r²SCAN gives hexagonal close-packed Mg (remark: the same as without the splitting, since it has no polar mode) a highest zone-center phonon frequency with LO-TO splitting of 264 1/cm.
r²SCAN gives CuAu3GaAl (P21/m) a calculated VBM–CBM gap of 0.0 eV.
r²SCAN+rVV10 gives K5CuSb2 (R-3m) a mean Bader charge on potassium atoms of 0.72 e, a mean Bader charge on copper atoms of -0.41 e and a mean Bader charge on antimony atoms of -1.61 e.
r²SCAN predicts that Pd2InSe3 (P-3m1) has a bulk modulus B0 of 56 GPa.
r²SCAN+DMFT at 600 K with a fixed double counting, paramagnetic gives Co5Al4Ge (P4/mmm) an Eg (DMFT, paramagnetic) of 0.0 eV, a ratio of the DMFT effective mass to the band mass of 1.46, a Sommerfeld coefficient γ per formula unit from DMFT of 19.3 mJ/(mol K²), an instantaneous on-site magnetic moment m_inst (DMFT) of 1.319 μ_B and a long-time μ_loc (DMFT) of 0.24 μ_B.
r²SCAN+rVV10 gives Ba2Pd6BiTe (C2/m) a lightness (L*) of 76, a redness (a*) of -2, a CIELAB b* of 2 and a C* of 3.
Eliashberg theory (on r²SCAN's linear response, with PBEsol's spin-orbit correction) gives Ta3Nb3Sn2 (Pmm2) a γ (r2SCAN, with SOC correction if any) of 53.88 mJ/(mol K²), an anisotropic Eliashberg Tc (r2SCAN, with any spin-orbit correction) of 16.0 K, a λ of 1.50, an isotropic Eliashberg Tc (r2SCAN, SOC-corrected where applicable) of 15.1 K, a relative width of the superconducting gap distribution on the Fermi surface in r2SCAN, with any spin-orbit coupling correction of 39 % and a clean-limit London penetration depth (r2SCAN, with any spin-orbit correction) of 97 nm.
r²SCAN with HSE06 band edges predicts that Cu on Zn's site in Cu6Zn3As4S12 (R3) (in the growth that favours it most) (remark: further charges may be stable) has a defect formation energy of the 0 charge state for EF at the valence band edge of 0.22 eV and a defect formation energy of the -1 charge state for EF at the valence band edge of 0.28 eV.
r²SCAN+U predicts that MnTiO3 (Cmcm) has a Néel transition temperature of 19 K, a MFA critical temperature Tc of 29 K, a Curie-Weiss temperature θCW of -27 K, a bandwidth of spin-wave excitations of 3.2 meV, a largest spin-wave velocity of 1.2 km/s and a lowest magnon propagation speed of 0.88 km/s. As measured, MnTiO3 (I, R-3) has a Curie-Weiss temperature of -219 K (magnetic susceptibility). As measured, MnTiO3 (R-3) has a Néel temperature of 65 K and a highest magnon energy of 10.7 meV (at 2 K, by inelastic neutron scattering).
HSE06 + spin-orbit coupling gives n-type carriers in SrMgSi (Pnma) a thermopower at 600 K for a doping level of 1e+18 cm⁻³ of -246 uV/K, a thermopower at 600 K for a doping level of 1e+19 cm⁻³ of -308 uV/K, a thermopower at 600 K for a doping level of 1e+20 cm⁻³ of -163 uV/K and a thermopower at 600 K for a doping level of 1e+21 cm⁻³ of -90 uV/K.
EAM (force field) predicts that the (001) facet of Au2Cu (I4/mmm) (11.0 Å film) has a surface energy of 1.2 J/m^2.
r²SCAN gives WC-type CrC a C11 of 616 GPa, a C12 of 189 GPa, a C13 of 208 GPa, a C33 of 849 GPa and a C44 of 297 GPa.
r²SCAN+rVV10 predicts that SbB2O3F3 (P1) has a net spin moment of 0.0 μB/atom.
r²SCAN gives Rb2CaCu3F12 (C2/m) a DOS(EF) of 0.22 per eV per atom.
r²SCAN predicts that Zn28In (I-43m) has an absorption cross section per unit volume of a small sphere in water from 400 to 700 nm of 3.8 μm²/μm³ and an absorption cross section per unit volume of a small sphere in water from 700 to 1350 nm of 1.2 μm²/μm³.
HSE06 gives the (100) facet of ordered ZnTe0.8S0.2 (Imm2) (outermost layer Zn5Te4S, subsurface Zn5Te4S, from the bulk band edges) a surface EA of 3.6 eV.
r²SCAN predicts that Li2B10H10 (P6422) has a B/G of 2.12, a vl of 5.32 km/s, a transverse wave speed cT of 2.87 km/s, a Debye-averaged speed of sound of 3.20 km/s, a Debye characteristic temperature of 449 K and a minimum lattice thermal conductivity of 1.4 W m⁻¹ K⁻¹.
LDA gives ordered Cs0.2Rb0.8I0.4Cl0.6 (Immm) an average electron effective mass of 0.34 m_e.
HSE06 gives Pb2CuO2F2 (I4/mmm) (on the lattice of Ba2CuO2F2) a calculated VBM–CBM gap of 0.0 eV.
r²SCAN+rVV10 gives LaSnSb3 (Pbcm) a DOS(EF) of 0.38 per eV per atom.
HSE06 + spin-orbit coupling gives holes in BaYZn3GaO7 (P63mc) a thermopower at 900 K for a doping level of 1e+18 cm⁻³ of 828 uV/K, a thermopower at 900 K for a doping level of 1e+19 cm⁻³ of 630 uV/K, a thermopower at 900 K for a doping level of 1e+20 cm⁻³ of 431 uV/K and a thermopower at 900 K for a doping level of 1e+21 cm⁻³ of 232 uV/K.
r²SCAN+rVV10 gives KNpI6 (C2/m) an average electron effective mass of 2.70 m_e.
r²SCAN+U+rVV10 predicts that KBiMnBr6 (P-31c) has a nearest-neighbour bond length d(Mn–Br) of 2.70 Å, a nearest-neighbour bond length d(Bi–Br) of 2.87 Å and a nearest-neighbour bond length d(K–Br) of 3.22 Å.
r²SCAN with independent particles and HSE06's gap, where absorption reaches 1 per μm predicts that tetragonal AgGaS2 (on the r2SCAN structure) has a calculated optical bandgap (Eg^opt) of 2.38 eV. In the lab, it shows a band gap of 2.73 eV.
optB86b-vdW gives Bi3(TeO6)(BO3) (P63) an atomic volume of 14 Å3/atom. When it is measured, the volume is 13.97 Å³/atom (293 K, diffraction).
r²SCAN predicts that CaEr2S4 (Pnma) has a main component Vzz of the EFG tensor at Ca of -0.71 ×10²¹ V/m², a quadrupole asymmetry parameter for calcium of 0.77, an absolute value of the nuclear quadrupole coupling constant of calcium of 0.699 MHz and a highest nuclear quadrupole resonance frequency of calcium of 0.140 MHz.
r²SCAN predicts that CaCuZn6 (P4/mmm) has an absolute value of the nuclear quadrupole coupling constant of copper of 8.53 MHz and a highest nuclear quadrupole resonance frequency of copper of 4.26 MHz.
r²SCAN gives Y4In5Ga2 (P2/m) a C46 of 2.5 GPa.
r²SCAN gives Fr4Tl5As (I4) an atomic volume of 50 Å3/atom.
r²SCAN predicts that a neutral Ga-on-P antisite (site 3 of 4) in InGa3P2As2 (R3m) (48-atom cell, from the pure elements) has an E_form of 2.5 eV.
r²SCAN predicts that IrCu3Zn4 (Pmma) has a calculated VBM–CBM gap of 0.0 eV.
r²SCAN shifted to the HSE06 gap predicts that FePS (P21/c) has a calculated absorption edge offset above Eg of 0.40 eV, a direct absorption onset at α = 10 μm⁻¹ of 1.71 eV, an optical absorption coefficient for vertical transitions at a wavelength of 589 nm of 13 per μm and a theoretical maximum power conversion efficiency of a 0.5 μm thick solar cell from direct absorption of 21.1 %.